How well do first-principles methods describe LiH (Fm-3m)?

Formation energy
- calculated, LAK: -0.47 eV/atom
- calculated, BLYP: -0.483 eV/atom
- calculated, PBE+D3(BJ): -0.494 eV/atom
- calculated, vdW-DF-cx: -0.445 eV/atom
- calculated, r2SCAN: -0.468 eV/atom
- calculated, LDA: -0.548 eV/atom
- calculated, rSCAN: -0.469 eV/atom
- calculated, PBEsol: -0.449 eV/atom
- calculated, SCAN: -0.488 eV/atom
- calculated, PET-MAD-S 1.6 (machine-learned potential): -0.447 eV/atom
- calculated, BEEF-vdW: -0.426 eV/atom
- calculated, PBE0: -0.46 eV/atom
- calculated, PBE+D4: -0.486 eV/atom
- calculated, PBE: -0.417 eV/atom
- lab: -90.5 kJ/mol, or -0.469 eV/atom (formation enthalpy, fcc)

Cohesive energy
- calculated, r2SCAN: 2.42 eV/atom
- calculated, diffusion Monte Carlo on cohesion (with LDA's fixed nodes): 2.46 eV/atom
- calculated, AFQMC, on the r2SCAN structure: 2.48 eV/atom
- calculated, the RPA on formation and cohesion (on r2SCAN's orbitals): 2.36 eV/atom
- calculated, diffusion Monte Carlo, on the r2SCAN structure: 2.46 eV/atom
- calculated, r2SCAN+rVV10: 2.46 eV/atom
- calculated, RPA, on the r2SCAN structure: 2.36 eV/atom
- calculated, PBE: 2.35 eV/atom
- lab: 467.56 kJ/mol, or 2.423 eV per atom (298.15 K, atomisation enthalpy at 298 K)
- lab: 112.5 kcal/mol, or 2.439 eV per atom (298 K)

C44
- calculated, r2SCAN: 51.6 GPa
- calculated, PBE: 48.62 GPa
- calculated, vdW-DF2: 52.9 GPa
- calculated, revPBE+D3: 56.7 GPa
- calculated, PBE+D3: 53.7 GPa
- calculated, vdW-DF3-opt2: 50.4 GPa
- calculated, HSEsol: 51.1 GPa
- calculated, LDA: 51.49 GPa
- calculated, rev-vdW-DF2: 49.7 GPa
- calculated, PET-OMat-S (machine-learned potential): 45.21 GPa
- calculated, PBE0: 51.1 GPa
- calculated, RPBE: 46.6 GPa
- calculated, HSE06: 51.2 GPa
- calculated, PBEsol: 48.38 GPa
- lab: 46.2 GPa (NaCl type, single crystal, 298 K, 7Li isotope, ultrasonic)

C11
- calculated, PBE+D3: 106 GPa
- calculated, SCAN: 82.52 GPa
- calculated, BEEF-vdW: 77.6 GPa
- calculated, HSEsol: 91.6 GPa
- calculated, PET-OMat-S (machine-learned potential): 82.81 GPa
- calculated, r2SCAN+D4: 85.08 GPa
- calculated, revPBE+D3: 124 GPa
- calculated, PBE: 83.04 GPa
- calculated, r2SCAN: 83.3 GPa
- calculated, vdW-DF-cx: 80.8 GPa
- calculated, PBE0: 87 GPa
- calculated, LDA: 101.4 GPa
- calculated, HSE06: 87.1 GPa
- calculated, PET-OMAD-S (machine-learned potential): 87.12 GPa
- lab: 67.2 GPa (298 K, adiabatic, 7Li isotope)
- lab: 66.33 GPa (single crystal, 298 K, natural Li isotopes, adiabatic)
- lab: 63.6 GPa (single crystal, ultrasonic sound velocity)
- lab: 66.8 GPa (single crystal, 298 K, 7Li isotope, adiabatic)

Lattice thermal conductivity at 300 K
- calculated, Boltzmann equation in r2SCAN: 22.6 W/(m K)
- calculated, r2SCAN: 23 W/(m K)
- calculated, Boltzmann equation in PBEsol: 25.96 W/(m K)
- lab: 14.3 W/(m K) (thermal conductivity, single crystal, 300 K)

LO phonon
- calculated, HSE06: 1128 cm⁻¹
- calculated, BLYP: 1091 cm⁻¹
- calculated, PBE0: 1130 cm⁻¹
- calculated, LDA: 1099 cm⁻¹
- calculated, PBEsol: 1080 cm⁻¹
- calculated, r2SCAN0: 1156 cm⁻¹
- calculated, r2SCAN+rVV10: 1129 cm⁻¹
- calculated, r2SCAN+D4: 1128 cm⁻¹
- calculated, r2SCAN+D3: 1156 cm⁻¹
- calculated, r2SCAN: 1123 cm⁻¹
- calculated, PBE+D3: 1149 cm⁻¹
- calculated, RPBE: 1066 cm⁻¹
- calculated, HSEsol: 1130 cm⁻¹
- calculated, PBE: 1080 cm⁻¹
- lab: 1120 cm⁻¹ (natural Li, infrared reflectivity)

Electronic dielectric constant
- calculated, r2SCAN shifted to the HSE06 gap: 3.67
- calculated, revPBE: 4.18
- calculated, PBE0: 3.94
- calculated, HSE06: 3.97
- calculated, RPBE: 4.15
- calculated, LDA: 4.871
- calculated, BLYP: 3.92
- calculated, r2SCAN0: 3.67
- calculated, B3LYP: 3.68
- calculated, PBE: 4.388
- calculated, HSE06+D3: 4.13
- calculated, r2SCAN: 3.89
- calculated, PBEsol: 4.697
- calculated, PBE+D3: 4.515
- lab: 3.6 (NaCl type, infrared reflectivity oscillator fit)
- lab: 3.61

C12
- calculated, HSE06+D3: 7.5 GPa
- calculated, LDA: 10.23 GPa
- calculated, rev-vdW-DF2: 12.6 GPa
- calculated, PBEsol: 10.41 GPa
- calculated, PBE: 12.83 GPa
- calculated, r2SCAN+D4: 12 GPa
- calculated, HSE06: 12.6 GPa
- calculated, PBE0: 12.6 GPa
- calculated, WC: 11.36 GPa
- calculated, HSEsol: 11.1 GPa
- calculated, revPBE+D3: 2.2 GPa
- calculated, B3LYP: 16.6 GPa
- calculated, r2SCAN: 12.6 GPa
- calculated, SCAN: 12.93 GPa
- lab: 14.93 GPa (B1, single crystal, 298 K)
- lab: 14.76 GPa (single crystal, 298 K, natural Li isotopes, adiabatic)
- lab: 15 GPa (single crystal, 298 K, natural Li isotopes, adiabatic)

Bulk modulus
- calculated, r2SCAN: 36 GPa
- calculated, r2SCAN0: 37 GPa
- calculated, PBE: 36.3 GPa
- calculated, HSE06+D3: 43.3 GPa
- calculated, PBEsol, Reuss's bound at 300 K, on the crystal relaxed again in that: 30 GPa
- calculated, PBE0: 37.4 GPa
- calculated, LDA: 40.63 GPa
- calculated, optB86b-vdW: 35.3 GPa
- calculated, HSEsol: 38 GPa
- calculated, rVV10: 36.5 GPa
- calculated, HSE06: 37.5 GPa
- calculated, PBEsol: 37.59 GPa
- calculated, BLYP: 34.9 GPa
- calculated, revPBE: 33.6 GPa
- lab: 33.8 GPa (polycrystal, 298 K, isothermal, 6Li isotope, Murnaghan fit, static compression)
- lab: 32.35 GPa (298 K, adiabatic)
- lab: 34.24 GPa (B1 (NaCl type))

Lattice constant a
- calculated, PBE: 3.998 Å
- calculated, revPBE+D3: 3.798 Å
- calculated, SCAN: 4.009 Å
- calculated, vdW-DF-cx: 4.042 Å
- calculated, PBE0: 3.991 Å
- calculated, revPBE: 4.062 Å
- calculated, PBE+D3: 3.878 Å
- calculated, r2SCAN: 4.006 Å
- calculated, r2SCAN+D3: 3.945 Å
- calculated, PBEsol: 3.979 Å
- calculated, r2SCAN0: 3.993 Å
- calculated, HSEsol: 3.971 Å
- calculated, LDA: 3.908 Å
- calculated, HSE06: 3.988 Å
- lab: 4.093 Å (fcc, 298 K)